| formula | space group | method | result | observed |
|---|---|---|---|---|
| tetragonal CrO₄Y | I4₁/a, no. 88 | r²SCAN+U | theoretical density 4.83 g/cm3; ΔE vs. competing phases 10 meV per atom | - |
| orthorhombic B₃C₂Gd₂ | Cmmm, no. 65 | DFT (r2SCAN) | atomic volume 12.4 Å3/atom | - |
| orthorhombic CO₄Sr₂ | Pnma, no. 62 | DFT (r2SCAN) | ΔEf -2.55 eV atom⁻¹ | - |
| tetragonal AgBa₂O₄Rb | I4/mmm, no. 139 | G0W0 from r²SCAN, before the exciton | calculated G₀W₀ quasiparticle gap (excitonic effects neglected) 3.76 eV | - |
| orthorhombic Cd₃GdLu₂ | Cmmm, no. 65 | DFT (r2SCAN) | theoretical density 9.35 g/cm3; ΔE vs. competing phases 8 meV per atom; cohesive energy 2.98 eV atom⁻¹; N(EF) 0.64 per eV per atom | - |
| tetragonal ordered Mg₀.₅Zn₀.₅Pd | P4/mmm, no. 123 | DFT (PBEsol) | ρ(300 K) for 8 nm × 8 nm wire 11.7 micro-ohm cm | - |
| tetragonal Ga₃LaRh | I4mm, no. 107 | DFT (PBEsol) | elastic stiffness c33 143.3 GPa; elastic stiffness c44 34.35 GPa; direction-averaged Drude plasma frequency 4.902 eV; in-plane Drude plasma frequency 5.318 eV; Drude ħω_p (c-axis component) 3.941 eV; direction-averaged resistivity scaling figure of merit (ρ0λ) 11.53 10⁻¹⁶ Ω m² | - |
| Sr2Pd | Pnma | DFT (r2SCAN) | planar-surface αs 43 %; plasmonic FOM (−Re ε/Im ε) at 633 nm 0.72; optical reflectance for 633 nm light 59 %; visible light transmission (VLT) at 10 nm film thickness 48 % | - |
| orthorhombic O₅PW | Pna2₁, no. 33 | r²SCAN+U | atomic volume 14.0 Å3/atom | volume 13.67 Å³/atom (diffraction) |
| CsBa2Nb3O10 | P4/mmm | DFT (r2SCAN) | ε∞ (r2SCAN) 4.40 | - |
| cubic AuLi₂Sb | F4̄3m, no. 216 | DFT (r2SCAN) | ΔEf -0.58 eV atom⁻¹ | - |
| triclinic CoLaO₃ | P1̄, no. 2 | hybrid DFT (HSE06) | theoretical density 7.21 g/cm3 | CoLaO3 (perovskite, R-3c): density 7.3 g/cm³ (from unit-cell volume) |